Values from experiment

Measurements on YNi3 (hexagonal, R-3m, hexagonal axes, 36 atoms per cell) yield a unit cell volume of 524.3 Å³. By experiment, one obtains for Be2V (MgZn2 type (C14), P63/mmc, Z = 4, X-ray diffraction) a unit cell volume of 119.5 Å³. By experiment, one obtains for Gd2GeB2O8 (Pbcn, Z = 4, 293 K, diffraction) a unit cell volume of 554.9 Å³. Measurements on PrP2H7O7 (P212121, Z = 4, diffraction) yield a unit cell volume of 788.1 Å³.